Simulation summary

Task: estimate the r²SCAN+rVV10 result for LiB2N2H11 (space group P21/c, #14).
Answer: calculated E_g (direct) 5.36 eV

Experiment gives Zr0.5Ti0.5O2 (alloy, Pbcn) a band gap of 3.65 eV (diffuse reflectance at room temperature).
Task: estimate the HSE06 result for ordered Zr0.5Ti0.5O2 (space group P2/c, #13).
Answer: calculated E_g (direct) 5.09 eV and calculated E_g^SOC 4.74 eV

Q: What does HSE06 give for NaSbBr2F4 (space group P42/m, #84)?
A: The calculated E_g (direct) is 4.05 eV, the calculated E_g^SOC is 3.78 eV and the calculated lowest direct energy gap with spin–orbit effects is 4.01 eV.

Measurements on CsAuI3 (I4/mmm) find an optical gap of 1.31 eV (distorted perovskite, optical reflectivity).
Q: What does B3LYP give for tetragonal CsAuI3 perovskite (space group I4/mmm, #139)?
A: The calculated E_g (direct) is 2.01 eV.

Task: estimate the HSE06 result for RbAuTe2 (space group P4/mbm, #127).
Answer: calculated E_g (direct) 1.71 eV, calculated E_g^SOC 1.03 eV and calculated lowest direct energy gap with spin–orbit effects 1.57 eV

As measured, Mn2O3 (Pbca) has a density of 4.89 g/cm³ (α, 298 K). As measured, Mn2O3 (ζ, perovskite, P-1) has a band gap of 0.45 eV (direct).
Task: estimate the HSE06 result for α-Mn2O3 (space group Pbca, #61).
Answer: calculated E_g (direct) 2.26 eV and theoretical density 5.03 g/cm^3

Task: estimate the HSE06 result for CsNa2SbO4 (space group I-42m, #121).
Answer: calculated E_g (direct) 4.26 eV, calculated E_g^SOC 4.20 eV and calculated lowest direct energy gap with spin–orbit effects 4.20 eV

Q: What does HSE06 give for Cs2CdZnF6 (space group Fm-3m, #225)?
A: The calculated E_g (direct) is 5.75 eV and the calculated E_g^SOC is 5.75 eV.

Task: estimate the HSE06 result for Ca2Mn3O8 (space group C2/m, #12).
Answer: calculated E_g (direct) 3.61 eV, theoretical density 4.17 g/cm^3 and energy relative to competing phases -73 meV/atom

Q: What does B3LYP give for NaB15 (space group Imma)?
A: The calculated E_g (direct) is 1.18 eV.

Task: estimate the HSE06 result for α-Li2MnSnS4.
Answer: calculated E_g (direct) 3.16 eV and calculated E_g^SOC 3.16 eV

Q: What does r2SCAN give for Na6OTe2 (space group P-3m1, #164)?
A: The calculated E_g (direct) is 2.06 eV and the calculated E_g^SOC is 1.91 eV.

Task: estimate the HSE06 result for Y2OS2 (space group P21/c, #14).
Answer: calculated E_g (direct) 3.69 eV and calculated E_g^SOC 3.56 eV

Task: estimate the HSE06+D3 result for In2GeSe (space group I-42d, #122).
Answer: calculated E_g (direct) 0.61 eV, theoretical density 5.56 g/cm^3 and energy relative to competing phases 55 meV/atom

Task: estimate the GW (G₀W₀@r²SCAN) result for tetragonal scheelite BiVO4 (space group I41/a).
Answer: calculated E_g (direct) 3.57 eV, QP weight at the VBM 0.75, Z(CBM) 0.73, calculated E_g^SOC 3.36 eV and calculated lowest direct energy gap with spin–orbit effects 3.43 eV

Q: What does HSE06 give for Hg2NiF8 (space group C2/m, #12)?
A: The calculated E_g (direct) is 2.46 eV and the calculated E_g^SOC is 2.31 eV.

Task: estimate the HSE06 result for C20H12Cd3N2O12 (space group P-1, #2).
Answer: calculated E_g (direct) 3.68 eV and calculated E_g^SOC 3.66 eV

As measured, BiIrSe (P213) has a density of 12.82 g/cm³ (pyrite type, 298 K, ordered, X-ray density).
Task: estimate the HSE06 result for ullmannite-type BiIrSe.
Answer: calculated E_g (direct) 1.65 eV, calculated E_g^SOC 1.06 eV, theoretical density 12.73 g/cm^3 and energy relative to competing phases -94 meV/atom

Task: estimate the HSE06 result for Mg2GaSbN4 (space group Pmn21, #31).
Answer: calculated E_g (direct) 2.64 eV, calculated E_g^SOC 2.64 eV and calculated lowest direct energy gap with spin–orbit effects 2.64 eV

Q: What does HSE06 give for RhNbO4 (space group C2/m)?
A: The calculated E_g (direct) is 2.55 eV and the calculated E_g^SOC is 2.57 eV.

Q: What does HSE06 give for Mg2Ga2S5 (space group P-3m1)?
A: The calculated E_g (direct) is 2.37 eV and the calculated E_g^SOC is 2.34 eV.

Task: estimate the HSE06 result for Ge2Ta2O7 (space group Cmc21, #36).
Answer: calculated E_g (direct) 3.53 eV, calculated E_g^SOC 2.95 eV and calculated lowest direct energy gap with spin–orbit effects 3.52 eV

Task: estimate the B3LYP result for CaC2-type SrC2.
Answer: calculated E_g (direct) 4.40 eV

Q: What does HSE06 give for Sr3AsCl3 (space group Pm-3m)?
A: The calculated E_g (direct) is 2.42 eV and the calculated E_g^SOC is 2.36 eV.